We ran r²SCAN on HfMgY2N [P4/mmm] and found that its volume is 21.3 Å³ per atom.

When gamma-CuBr [F-43m] is calculated with vdW-DF-cx, the volume is 22.3 Å³ per atom. Experimentally, CuBr (F-43m) has a volume of 23.03 Å³/atom (diffraction).

When Ir3BaSi7 [R-3c] is calculated with r²SCAN, the volume is 16.1 Å³ per atom.

When Fe2Ca3Si4O14 [C2/c] is calculated with r2SCAN+U, the volume is 11.8 Å³ per atom.

When Fe2Sr3O5 [Immm] is calculated with r²SCAN, the volume is 14.4 Å³ per atom.

When C12H16F6N2O4V2 [P-1] is calculated with r2SCAN+rVV10, the volume is 9.2 Å³ per atom. Experiment gives it a volume of 9.29 Å³/atom (93 K, diffraction).

When Hf2RuN3 [I4/mmm] is calculated with LDA, the volume is 10.7 Å³ per atom.

When Hf3Mn2Ag [P4/mmm] is calculated with r²SCAN, the volume is 17.0 Å³ per atom.

When PdLa2SiO6 [I4mm] is calculated with r²SCAN, the volume is 12.2 Å³ per atom.

We ran r²SCAN on Sc3Ni2In3 [P-62m] and found that its volume is 18.9 Å³ per atom.

When In4Au3La [P4/mmm] is calculated with GGA-PBEsol, the volume is 23.3 Å³ per atom.

We ran GGA-PBEsol on PtCoRuV [Pmmm] and found that its volume is 12.7 Å³ per atom.

When Hf3Ba4O10 [I4/mmm] is calculated with r2SCAN+D3(BJ), the volume is 15.3 Å³ per atom.

We ran r2SCAN+U on manganese selenate (MnSeO4) [Cmcm] and found that its volume is 13.2 Å³ per atom. In experiments on MnSeO4 (Pnma), the volume is 13.39 Å³/atom (diffraction).

When carbon diselenide (CSe2) [R-3c] (under an applied pressure of 1 GPa) is calculated with rVV10, the volume is 26.1 Å³ per atom.

We ran r²SCAN on FeCuSn [F-43m] and found that its volume is 17.2 Å³ per atom.

We ran r²SCAN on SnCo [C2/m] and found that its volume is 16.1 Å³ per atom.

When a chemically disordered alloy of Sr2Co0.75Ca0.25WO6 [P-1] is calculated with r2SCAN+U, the volume is 12.8 Å³ per atom.

We ran r2SCAN+U on Cu2BaO4 [P4/mnc] and found that its volume is 15.8 Å³ per atom.

We ran PET-MAD-S 1.6 (machine-learned potential) on TlCs4F5 [I4] and found that its volume is 26.0 Å³ per atom.

We ran PBE0 on Ba2ZnTe2F2 [P-4m2] and found that its volume is 27.0 Å³ per atom.

We ran r²SCAN on TcEu3O6 [R-3] and found that its volume is 14.9 Å³ per atom.

When MnVAs [Amm2] is calculated with r²SCAN, the volume is 14.1 Å³ per atom. Experimentally, MnVAs (P4/nmm) has a volume of 14.97 Å³/atom (diffraction).

We ran PET-OMAD-S (machine-learned potential) on ZnAgAu2 [P4/mmm] (under an applied pressure of 4 GPa) and found that its volume is 15.6 Å³ per atom.